Calculated properties

* orthorhombic Li6S2Se (space group Immm): PBE mass per unit volume 2.09 g/cm^3, energy above the convex hull of competing phases 5 meV per atom, cohesive energy Ec 3.37 eV/atom
* ilmenite-type magnesium metagermanate (space group R-3), pressurized to 12 GPa: PBEsol elastic stiffness constant C13 134.0 GPa, elastic stiffness constant C33 347.6 GPa, elastic stiffness constant C44 108.1 GPa, Poisson's ratio (Voigt–Reuss–Hill average) 0.286, longitudinal wave velocity of the polycrystalline aggregate 8.573 km/s, transverse wave speed cT in a polycrystalline solid 4.690 km/s; vs experiment: MgGeO3 (ilmenite structure, R-3) at ambient pressure: longitudinal speed of sound = 7.97 km/s (polycrystal), transverse speed of sound = 4.21 km/s (polycrystal)
* cubic BiPd2Pr (space group Fm-3m): PBEsol (remark: 4f moments left out) net magnetic moment μ 0.0 μB/atom
* cubic barium tin oxide, pressurized to 20 GPa: PBE+D3(BJ)+SOC atomic volume 13 Å3/atom; vs experiment: BaSnO3 (Pm-3m) at ambient pressure: volume = 13.87 Å³/atom (diffraction)
* monoclinic HfN6Ti5 (space group C2/m): LAK calculated energy band gap 0.0 eV
* tetragonal AgBaFS (space group P4/nmm): PBEsol Debye temperature from elastic constants 264.8 K
* cubic Ir3Si (space group Pm-3m): AM05 (remark: without LO-TO splitting) highest-frequency Γ mode without LO–TO splitting 219 cm⁻¹
* cubic Cu4OS (space group P-43m): PBEsol (remark: doubtful) mean clamped-ion dielectric constant 9.306, static refractive index n(0) averaged over directions 3.051
* Zr8P7 (space group P4332), no spin: r2SCAN enthalpy of formation -1.4 eV/atom
* cubic Cl6NaRb2Y (space group Fm-3m): HSE06 calculated lowest direct bandgap 6.50 eV
* RbCuCrF6 (space group C2): r2SCAN+U mass per unit volume 3.88 g/cm^3, energy above the convex hull of competing phases -7 meV per atom
* tetragonal K2P2Pd (space group I4_1/amd): r2SCAN+rVV10 mass per unit volume 3.15 g/cm^3, energy above the convex hull of competing phases 59 meV per atom, cohesive energy Ec 3.24 eV/atom; vs experiment: K2P2Pd (K2PdAs2 type, Cmcm): density = 3.142 g/cm³ (X-ray)
* tetragonal HgK2Se4Si (space group I-42m): PET-OMAD, quasi-harmonic to first order (on a structure that the potential relaxed and DFT didn't) mean linear thermal expansivity at room temperature calculated with a machine-learned force field (MLFF) 30.2 ×10⁻⁶ K⁻¹, average Grüneisen parameter at room temperature from a machine-learning potential 1.34, αa(300 K) from a machine-learned interatomic potential 42.3 ×10⁻⁶ K⁻¹, linear thermal expansion coefficient along the b axis at room temperature from a machine-learned potential 42.3 ×10⁻⁶ K⁻¹, thermal expansion coefficient along the c axis at room temperature from a machine-learned potential 6.0 ×10⁻⁶ K⁻¹
* WMoSi4 (space group C2/m), (100) surface, 3.9 Å film: PBE DOS within ~0.2 eV of EF 1.110 states/eV per atom
* orthorhombic NPbSr2 (space group Cmcm): r2SCAN RMS Fermi velocity vF,rms 7.93 10⁵ m/s, ωp,max/ωp,mid (r2SCAN) 2.0
* orthorhombic AgScSe2 (space group Pccn): r2SCAN+rVV10 enthalpy of formation -1.3 eV/atom